Simulation summary

PBEsol gives Ta₂CoAgCu₄ (space group Pmm2, No. 25) (SL with (m, n) = (1, 1)) a volume of 13.4 Å³/atom.

r2SCAN predicts that Y3Fe2Ga9 (space group Immm) has a volume of 17.6 Å³/atom.

r2SCAN gives La₂BeO₄ (space group Pnma, No. 62) a volume of 15.2 Å³/atom.

r2SCAN predicts that Hf₃C₂ (space group R3̄m, No. 166) has a volume of 14.9 Å³/atom.

PBEsol gives Heusler TaRu₂Al a volume of 14.4 Å³/atom.

r2SCAN gives Sr₅Ag₂O₈ (space group I4/mmm, No. 139) a volume of 15.0 Å³/atom.

r2SCAN+U gives O3-LiCoO₂ a volume of 8.0 Å³/atom. Measurements on it find a volume of 8.04 Å³/atom (298 K, diffraction).

r2SCAN+rVV10 gives Ag₂Bi₂NpS₆ (space group C2/m, No. 12) a volume of 23.5 Å³/atom.

r2SCAN gives NaBa₄Ga₂B₈O₁₈Br₃ (space group P4₂nm, No. 102) a volume of 14.4 Å³/atom.

r2SCAN gives CsTlAg2F6 (space group R3) a volume of 18.6 Å³/atom.

r2SCAN gives Y₄NiSe₃ (space group Cmmm, No. 65) a volume of 23.8 Å³/atom.

PBEsol gives RhSn2 (space group I4/mcm) (-1% biaxial strain in the (001) plane) a volume of 19.1 Å³/atom. Experiment gives unstrained RhSn2 (I4/mcm) a volume of 19.37 Å³/atom (diffraction).